Crystal  Space group  Case  expt.  Method  Remark  Result
C2H8FN4O4P  Cc  -  -  r2SCAN+rVV10  -  2p orbital population per C atom (occupied states) 1.8; centre of gravity of the occupied C 2p states with respect to the top of the valence band -5.94 eV; 1s orbital population per H atom (occupied states) 0.5; centre of gravity of the occupied H 1s states with respect to the top of the valence band -7.35 eV; 3p orbital population per P atom (occupied states) 1.1; centre of gravity of the occupied P 3p states with respect to the top of the valence band -5.21 eV
CsHf8Sb4Te8  P-6m2  -  -  r2SCAN+rVV10  -  E_form -0.85 eV/atom
BaScAl  I4/mmm  -  -  DFT (PBEsol)  -  C44 13.18 GPa; Poisson's ratio (Hill) 0.250; isotropic aggregate VP 3.852 km/s; vt (polycrystal) 2.224 km/s; θD from the mean sound velocity 233.7 K
CuSb  P6₃/mmc  -  -  r2SCAN meta-GGA  -  reflectance at 450 nm 71 %; reflectance at 550 nm 78 %; reflectance at 633 nm 82 %; reflectance at 650 nm 82 %
Pb5Zr2Ti3O15  Pmm2  -  PbZr0.4Ti0.6O3 (alloy, P4mm): refractive index 2.5 (film, at 800 nm, ellipsometry)  r2SCAN meta-GGA  -  high-frequency relative permittivity 5.81; index of refraction (n) 2.41; double refraction 0.071; below-gap reflectance 0.171; αe 50.4 Å³ per formula unit; highest LO frequency of the IR-active modes 818 cm⁻¹
Zn₂SeTe  P3m1  at 2 GPa  -  DFT (PBEsol)  -  lowest optical phonon frequency at Γ (imaginary shown as negative) 26.84 cm⁻¹
Sc₃RuAl₂  P4/mmm  -  -  r2SCAN meta-GGA  -  elastic stiffness constant C11 172 GPa; elastic stiffness constant C12 70.2 GPa; elastic stiffness constant C13 76.1 GPa; elastic stiffness constant C33 128 GPa; elastic stiffness constant C44 85.3 GPa; elastic stiffness constant C66 87.6 GPa
ScNiRhIn  F4̄3m  -  -  r2SCAN meta-GGA  -  absorption cross section per unit volume of a small sphere in water from 400 to 700 nm 17 μm²/μm³; absorption cross section per unit volume of a small sphere in water from 700 to 1350 nm 7.3 μm²/μm³
P6₃mc GaN(101̄0) with a R3̄c Al₂O₃(011̄2) overlayer  -  -  -  r2SCAN+rVV10  -  work per unit area to separate the interface into two free surfaces 1.28 J m⁻²; minimum distance across the interface d_min 1.92 Å; interface dipole Δ -0.279 eV
La₂FeSbO₇  Imma  -  -  r2SCAN+U  -  cell volume per atom 13.5 Å3/atom
lithium fluorosulfate  C2/m  +1.5% biaxial strain in the (001) plane  unstrained LiSO3F (C2/m): volume 13.50 Å³/atom (diffraction)  HSE06+D3(BJ)  -  cell volume per atom 12.8 Å3/atom
Pd3Pt3In2  Pmmm  -  -  r2SCAN meta-GGA  -  DOS at the Fermi level 0.76 per eV per atom
TaNi₆Cd  P4/mmm  -  -  HSE06 hybrid DFT  doubtful: it includes the strain energy of another functional's geometry  E_form -0.11 eV/atom
Nb₆Mo₅Ge  Immm  -  -  r2SCAN meta-GGA  -  4d orbital population per Nb atom (occupied states) 4.2; normalized first moment of the occupied Nb 4d projected density of states about EF -2.29 eV; 4d orbital population per Mo atom (occupied states) 5.3; normalized first moment of the occupied Mo 4d projected density of states about EF -2.15 eV; 4s orbital population per Ge atom (occupied states) 1.3; normalized first moment of the occupied Ge 4s projected density of states about EF -9.52 eV
AgZnPS₄  I4̄  n-type carriers  -  r2SCAN + spin-orbit coupling  -  highest power factor normalised by the relaxation time at 300 K 24 ×10¹⁰ W/(m K² s); highest power factor normalised by the relaxation time at 600 K 39 ×10¹⁰ W/(m K² s); highest power factor normalised by the relaxation time at 900 K 42 ×10¹⁰ W/(m K² s)
RuAsSe  P2₁/c  -  -  r2SCAN meta-GGA  -  electron effective mass 1.60 m0